Simulation summary

Within hybrid DFT (HSE06), SrMn3O(PO4)3 (P21/m) is found to have a calculated band gap of 2.42 eV.
Sr2BiSb2 (Immm) was studied in r2SCAN+rVV10, where its bulk modulus equals 43 GPa.
hexagonal WN(10-10) grown on cubic CdS(110) was studied in r2SCAN+rVV10 (remark: this method failed a lab check: work of separation), where its work of separation equals 0.47 J/m².
CsK5P2 (P3m1) was studied in PET-OMat-S (machine-learned potential), where its bulk modulus equals 13 GPa.
pentavanadium trisilicide (I4/mcm) (spin-orbit: if heavy) was studied in r2SCAN with the coupling to phonons, where its Sommerfeld coefficient γ in r2SCAN, with any correction for spin-orbit coupling equals 13.77 mJ/(mol K²).
C12H13BF2O4 (P-1) was studied in r2SCAN+rVV10, where its electron density of states mass equals 13 m_e, its effective density of conduction states at 300 K equals 1.2e+21 per cm³, its distance to the next conduction band equals 0.02 eV, its hole mass equals 24 m_e, its hole density of states mass equals 13 m_e and its effective density of valence states at 300 K equals 1.2e+21 per cm³.
Within r2SCAN with HSE06 band edges, interstitial O in P4ON6 (Pnnm) (in equilibrium with the competing phases the host would decompose into) is found to have a formation energy with Fermi level at valence band top (charge 0) of 4.15 eV, a formation energy with Fermi level at valence band top (charge -1) of 6.49 eV and a formation energy with Fermi level at valence band top (charge -2) of 8.35 eV.
vulcanite copper monotelluride was studied in r2SCAN, corrected for spin-orbit coupling, where its formation energy equals -0.07 eV per atom. As measured, CuTe (Pmmn) has a formation enthalpy of -0.1223 eV/atom (powder, 298 K, emf).
Within hybrid DFT (HSE06), CuN2F2 (C2/m) is found to have a sizes of the largest moments within atomic spheres (Cu) of 0.82 μB.
cubic perovskite SrVO3(211) surface was studied in DFT (r2SCAN), where its work function equals 3.89 eV.
Within r2SCAN+U, lutetium manganite (Pnma) (T = 300 K) is found to have a lattice thermal conductivity (a) of 3.9 W/(m K), a lattice thermal conductivity (b) of 4.7 W/(m K) and a lattice thermal conductivity (c) of 4.6 W/(m K).
Within DFT (r2SCAN), Sr2TiIrO6 (C2/m) (T = 300 K) is found to have a frequency below which heat is carried in 100 nm grains (50%) of 102 cm-1 and a frequency below which heat is carried in 100 nm grains (90%) of 276 cm-1.
N incorporated on the Te sublattice in Cu2HfTe3 (C2/m) (Wyckoff position 4i (0.08, 0, 0.82), at the chemical potential limit that most favours the defect) was studied in r2SCAN with HSE06 band edges, where its formation energy with Fermi level at valence band top (charge 0) equals 1.54 eV and its formation energy with Fermi level at valence band top (charge -1) equals 1.56 eV.
Within DFT (r2SCAN), WRu3 (P-6m2) (T = 300 K) is found to have a median speed (heat carriers along the worst direction) of 1.7 km/s and a median lifetime (heat carriers along the worst direction) of 12 ps.
LaFe2C2 (I4/mmm) (+4.5% equibiaxial strain in (001)) was studied in MACE-MPA-0 (machine-learned potential), where its lowest optical phonon at the zone centre (negative if imaginary) equals 83.11 cm⁻¹.
Within hybrid DFT (HSE06), O on As's site in Sr3AlAs3 (Cmce) (site 8f at 0 0.21 0.4) is found to have a transition level above valence band (+1/-1) of 1.40 eV and a transition level below conduction band (+1/-1) of 0.19 eV.
Within DFT (r2SCAN), Ba7Ru4O15Br2 (R-3m) is found to have a volume of 18.5 Å³ per atom. In experiments on Ba7Ru4O15Br2 (R-3m), the volume is 18.31 Å³/atom (diffraction).
Hf3Pt12Cu (P4/mmm) was studied in DFT (r2SCAN), where its plasma frequency equals 3.32 eV, its rms Fermi velocity equals 3.54 ×10⁵ m/s, its resistivity times mean free path equals 18.1 ×10⁻¹⁶ Ω m², its lowest plasma frequency equals 1.92 eV, its highest plasma frequency equals 3.83 eV and its resistivity times mean free path along best axis equals 13.5 ×10⁻¹⁶ Ω m².
D023 zirconium trialuminide(101) surface (a half-occupied layer of Al termination above Al, Al and Zr) was studied in DFT (r2SCAN), where its outer atoms move out from slab middle (Al) equals 0.01 Å.
Within HSE06 + SOC, In2GeTe (I-42d) is found to have a undoped conductivity over relaxation time (300 K) of 0.00064 ×10¹⁸ per Ω m s, a undoped conductivity over relaxation time (600 K) of 0.067 ×10¹⁸ per Ω m s and a undoped conductivity over relaxation time (900 K) of 0.38 ×10¹⁸ per Ω m s.
SbP2O7 (P21) was studied in DFT (r2SCAN), where its magnetic moment equals 0.00 μB per atom.
Within DFT (r2SCAN), GaAl3N3As (P3m1) is found to have a lattice constant a of 3.311 Å, a lattice constant c of 11.09 Å, a density of 4.220 g/cm³ and a mean distance to the nearest neighbour of 1.973 Å.
CaYGa3 (Cmcm) was studied in DFT (r2SCAN), where its wavelength (dip in reflectance) equals 470 nm and its reflectance (dip in reflectance) equals 38 %.
Within PBEsol+U, Sr4TiRuO8 (Cmmm) is found to have a static dielectric constant of 28.9.